Calculated properties

AuInSn in P6₃mc / LDA (VWN) / computed VBM–CBM gap: 0.00 eV
Ba₂TeF₂ in I4/mmm, n-type conduction / r²SCAN with spin–orbit coupling / thermoelectric power (TEP) at room temperature with doping of 1e+18 per cubic centimetre: -453 μV K⁻¹ / thermoelectric power (TEP) at room temperature with doping of 1e+19 per cubic centimetre: -260 μV K⁻¹ / thermoelectric power (TEP) at room temperature with doping of 1e+20 per cubic centimetre: -100 μV K⁻¹ / thermoelectric power (TEP) at room temperature with doping of 1e+21 per cubic centimetre: -33 μV K⁻¹
La12MgSi5 in Immm / r2SCAN / incompressibility K: 39.3 GPa
FrHgPuSe3 in Cmcm / r²SCAN+rVV10 / atomic volume: 32.5 Å^3/atom
amorphous SnO2, P on Sn's site, mean over sites / HSE06 (remark: this method failed its lab check; a learned potential made the glass; only 2 of 6 sites gave a value) / ε(1+/0) − E_v: 2.86 eV / E_c − ε(1+/0): -0.48 eV / ε(0/1-) − E_v: 2.60 eV / E_c − ε(0/1-): -0.22 eV / ε(1+/1-) − E_v: 2.73 eV / E_c − ε(1+/1-): -0.35 eV
Gd₃ONSe₂ in C2/m / r2SCAN / critical temperature for antiferromagnetic order: 13 K / magnetic ordering temperature in the mean-field approximation: 18 K / Weiss temperature: -28 K / magnon band width: 1.6 meV / maximum magnon velocity v_max: 0.79 km/s / magnon velocity (minimum): 0.41 km/s
Tl2ReI4Cl2 in C2/m / r²SCAN+rVV10 / atomic volume: 33.4 Å^3/atom
chalcopyrite zinc germanium phosphide, Ge_Zn / r²SCAN with HSE06 band edges / PL band width W(300 K) for hole capture by the +1 state: 0.30 eV
tetragonal TaNi₃ / r2SCAN / unscreened plasma energy of the conduction electrons: 4.33 eV / smallest principal value of unscreened ħω_p: 4.03 eV / lowest plasmon energy: 10.19 eV / onset of interband transitions: 0.48 eV / absorptance averaged over the solar spectrum in the opaque limit: 45 % / daylight transmittance of a 10 nm film: 13 %
Au on a β-Ga₂O₃(100) substrate / r2SCAN / interface energy: 1.43 J m⁻²
calcium-ferrite-type CaGa₂O₄, Caᵢ / the study of a defect in HSE06 (with r²SCAN's lattice and size correction) / donor ionisation energy E_C − E_D calculated with HSE06: 0.65 eV / HSE06 trap depth of the deepest defect level, relative to the nearest band edge: 0.83 eV
PbTi2O5 in Pmmn, at 1.5 GPa / PBEsol / lowest zone-center optical phonon frequency (negative if imaginary): 44.51 cm-1 / one-third of the trace of the high-frequency dielectric tensor: 5.573 / static refractive index n(0) averaged over directions: 2.361
YO in R-3m / r2SCAN / average vibrational frequency of the yttrium atoms: 161 cm-1 / average vibrational frequency of the oxygen atoms: 374 cm-1
Bi2CuNbO6 in P21/c / r2SCAN / m_e* at 18° from c: 0.56 mₑ / electron m* (∥ b): 0.62 mₑ / effective electron mass at 18° to the a* axis: 1.6 mₑ
CsSbSe2 in P21/c, (100) surface, ending in CsSe over Se / r²SCAN+rVV10 / direction-averaged surface stress (tensile positive): 0.3 N/m
W₂CoB₂ in Immm / LDA / atomic volume: 9.9 Å^3/atom; vs measured: volume = 10.26 Å³/atom (diffraction)
orthorhombic silicon disulfide in Ibam, applied [100]–[010] shear of +5.4% / HSE06+D3(BJ) / computed VBM–CBM gap: 3.85 eV
Ca3GaP3 in Cmce, at 300 K / r2SCAN / median mean free path of heat carriers: 52 nm / median v_g (heat carriers): 3.1 km/s / median heat-carrier lifetime: 12 ps
As₄Te₃ in R3̄m / r²SCAN+rVV10 / spectral reflectance R(λ) at 450 nm: 79 % / spectral reflectance R(λ) at 550 nm: 76 % / spectral reflectance R(λ) at 633 nm: 72 % / spectral reflectance R(λ) at 650 nm: 72 %
TlAgTe in Pnma / r²SCAN+rVV10 and r²SCAN / frequency of the strongest IR mode: 110 cm-1 / maximum IR mode intensity: 118 km/mol / IR intensity summed over all modes: 441 km/mol / highest polar LO phonon frequency: 135 cm-1
YFeRuB₂ in I4̄m2 / r²SCAN with spin–orbit coupling / MCA constant: 1.63 MJ/m³ / magnetocrystalline anisotropy energy: 0.66 meV per magnetic atom / μ₀H_K: 11 T / magnetic hardness parameter: 3.76 / theoretical limit of the magnetic energy product (BH)_max: 29 kJ/m³ / spin magnetisation: 0.38 T
AgCuZnGeTe₄ in I4̄ / r2SCAN / atomic volume: 28.8 Å^3/atom
La2SnO5 in Pnma / r2SCAN / optical dielectric constant: 4.13 / ionic contribution to the dielectric constant: 16.2 / index of refraction: 2.03 / refractive index anisotropy (Δn): 0.030 / reflectance in the transparent region below the gap: 0.116 / α_el: 15.1 Å³ per formula unit
c-zirconium(IV) nitride in I4̄3d, Hᵢ / r²SCAN with HSE06 band edges / ε(1+/0) − E_v: 1.56 eV / E_c − ε(1+/0): 0.00 eV
Ba₂BiSbO₆(112̄0) [R3̄]/SiO₂(100) [P4₁2₁2] / r²SCAN+rVV10 / minimum interfacial distance: 1.61 Å
C₁₀H₇F₂MnO₂ in P1̄ / r²SCAN+rVV10 shifted to the HSE06 gap / n at 589 nm along the indicatrix axis 33° from the crystallographic c axis: 1.77 / refractive index at 589 nm for light polarized at 33° to b: 1.83 / 589 nm refractive index along an indicatrix axis inclined at 29° to a: 1.89
α-silver gallium oxide, Gaᵢ / HSE06 (remark: further charges may be stable) / zero-phonon energy for electron capture at a centre of charge +2: 1.25 eV / lattice relaxation energy for electron capture by the +2 charge state: 0.46 eV / mean phonon energy ħω for electron capture at q = +2: 56 meV / lower bound on the HR factor for electron capture at charge +2: 8.2 / classical barrier for nonradiative electron capture in the +2 charge state: 0.34 eV / emission peak energy for radiative electron capture in charge state +2: 0.79 eV
CdGeTeO6 in P-31c / r2SCAN / ab-plane effective electron mass: 0.28 mₑ / electron m* (∥ c): 0.34 mₑ
BaAu2F12 in P-4m2 / HSE06 / optical dielectric constant: 2.37 / index of refraction: 1.54 / refractive index anisotropy (Δn): 0.012 / reflectance in the transparent region below the gap: 0.045 / α_el: 18.8 Å³ per formula unit
Y₂CuFeO₅ in P31m / r²SCAN+U / stabilisation energy of spiral magnetic order with respect to the lowest-energy collinear order: 0.0 meV per magnetic atom / angle away from parallel or antiparallel alignment for the spiral's nearest rotating spins: 0.00 deg / magnitude of the spin-spiral wave vector q: 0 ° per nm
ZnGa2Bi2 in P4/mbm / r2SCAN / atomic volume: 24.6 Å^3/atom
Sc₁₁Ga₂₀OsO₄₈ in P1 / HSE06 / computed VBM–CBM gap: 2.99 eV